Ta-W-Sn compound Ta14WSn in Cmmm | r2SCAN | D(E_F) with spin-orbit interaction: 1.10 per eV per atom
AgGa2AsSe2 in I-4m2 | r²SCAN with spin–orbit coupling (remark: The undoped crystal's own electrons and holes change the coefficient by 10 μV/K or more up to 10¹⁹ per cm³ at 600 K and up to 10¹⁹ at 900 K, and the second set's often at heavier doping and lower temperature too. Those values, of which some even have their sign reversed, hang on the gap, and on giving electrons and holes the same relaxation time. r2SCAN usually makes a gap too narrow. HSE06 gives these bands a gap of 0.84 eV) | ratio of a-axis electrical conductivity to relaxation time at room temperature without doping: 0.0016 ×10¹⁸ per Ω m s | ratio of a-axis electrical conductivity to relaxation time at 600 K without doping: 0.14 ×10¹⁸ per Ω m s | ratio of a-axis electrical conductivity to relaxation time at 900 K without doping: 0.80 ×10¹⁸ per Ω m s | intrinsic σ/τ along c at room temperature: 0.00089 ×10¹⁸ per Ω m s | intrinsic σ/τ along c at 600 K: 0.084 ×10¹⁸ per Ω m s | intrinsic σ/τ along c at 900 K: 0.47 ×10¹⁸ per Ω m s
americium tantalum oxide (Am2Ta2O7) in Fd-3m | r2SCAN | net spin moment: 1.27 μB/atom
lithium titanium vanadium nitride (Li2Ti2VN5) in Ama2 | r2SCAN | mean atomic volume: 9.6 Å³ per atom
Tl2SBr3Cl3 in Fmm2 | HSE06 | enthalpy of formation: -0.47 eV atom⁻¹
CdIn2Te2Se2 in P1 | r²SCAN+rVV10 | principal component of the electric field gradient at the cadmium site: -0.80 ×10²¹ V/m² | Cd quadrupolar asymmetry parameter η_Q: 0.88
ScAs3Te6 in R3m | rVV10 | mean atomic volume: 29.7 Å³ per atom
orthorhombic Ag8SnSe6 | r²SCAN shifted to the HSE06 gap | calculated absorption threshold measured from the band-gap energy: 0.12 eV | direct absorption edge (α = 10 μm⁻¹): 2.45 eV | absorption coefficient at 589 nm from direct transitions: 6.9 per μm | theoretical maximum power conversion efficiency of a 0.5 μm thick solar cell from direct absorption: 24.9 %
rubidium ruthenium chloride (Rb3Ru2Cl9) in P6_3/mmc | r²SCAN+rVV10 | enthalpy of formation: -1.53 eV atom⁻¹
PdInF6 in P-1, +1.2% uniaxial strain along [100] | r2SCAN | longest Pd bond length in the first coordination shell: 2.137 Å | average transverse strain: -0.264 %
calcium manganese silicide (CaMn3Si2) in P6/mmm | r2SCAN | density: 4.41 g/cc | energy relative to competing phases: 99 meV atom⁻¹ | atomisation energy per atom: 3.85 eV atom⁻¹ | DOS at E_F: 0.49 per eV per atom
TiAl3-type TaNi3, -3.6% isotropic strain within the (001) plane | PBEsol | mean atomic volume: 11.5 Å³ per atom [experiment: unstrained TaNi3 (I4/mmm): volume = 12.26 Å³/atom (diffraction)]
MoBO3 in R-3c, temperature: 300, grain: 20 | Boltzmann equation in r²SCAN+U (remark: without scattering by spins) | orientation-averaged phonon thermal conductivity at room temperature from r²SCAN+U Boltzmann transport calculations: 37.52 W/mK | lowest directional κ_L at room temperature (r2SCAN+U, phonon BTE): 34.35 W/mK | ratio of κ_ph along the most conductive direction to that along the least conductive (300 K, Boltzmann equation, r²SCAN+U): 1.14 | r2SCAN+U direction-averaged lattice thermal conductivity κ_L for 20 nm grains at room temperature: 9.1 W/mK
Zr-Nb-Ru compound Zr2NbRu3 in Cmmm | r2SCAN | absorptive part of the interband relative permittivity at 0.5 eV: 62 | absorptive part of the interband relative permittivity at 0.75 eV: 44 | absorptive part of the interband relative permittivity at 1 eV: 30 | absorptive part of the interband relative permittivity at 1.25 eV: 26 | absorptive part of the interband relative permittivity at 1.5 eV: 24 | absorptive part of the interband relative permittivity at 2 eV: 25
SnO(001) with a Pb2OClF(010) overlayer | r²SCAN+rVV10 | work of separation: 0.218 J/m^2 | minimum distance across the interface d_min: 3.09 Å | interface dipole (ID): 0.0610 eV
NaLiCdO2 in P3m1, -1.5% biaxial strain in the (11-20) plane | r2SCAN | softest optical mode frequency at q = 0 (negative if unstable): 121.7 cm⁻¹ | average high-frequency dielectric constant: 3.864 | polarization-averaged long-wavelength refractive index: 1.966
Nb3O2Cl5 in Pnnm | r²SCAN shifted to the HSE06 gap | static index of refraction (electronic only): 2.45 | ε_∞: 6.00 | index of refraction at 589 nm: 2.67 | birefringence in the long-wavelength limit: 0.358 | birefringence at 589 nm: 0.316 | direct absorption edge (α = 1 μm⁻¹): 1.85 eV
cobalt tungsten silicide (Co2WSi2) in Fmmm | r²SCAN+rVV10 | density of states within about 0.4 eV of the Fermi energy: 0.642 states/eV per atom
Cu-Ir compound Cu3Ir in I4/mmm | optB88-vdW | calculated band gap: 0.00 eV
Y-Ir compound Y5Ir3 in P6_3/mcm | r2SCAN | absorptive part of the interband relative permittivity at 3 eV: 15 | absorptive part of the interband relative permittivity at 5 eV: 6.4
indium aluminum telluride (InAlTe2) in C2/m | HSEsol | mean atomic volume: 27.6 Å³ per atom
Ba3Mn2V4O14F2 in C2/m | HSE06 | calculated minimum direct band gap: 3.91 eV
sodium neptunium bromide (Na2NpBr6) in P4_2/mnm | r²SCAN+rVV10 | ΔE_hull: 18 meV atom⁻¹ | atomisation energy per atom: 3.47 eV atom⁻¹ | density: 4.32 g/cc | formation energy with SOC: -1.698 eV atom⁻¹
NiSiO3 in C2/c, at 300 K | r²SCAN+U | median group velocity v_g of the heat carriers in the most thermally resistive direction: 2.6 km/s | median relaxation time of heat-carrying phonons along the lowest-κ direction: 5.6 ps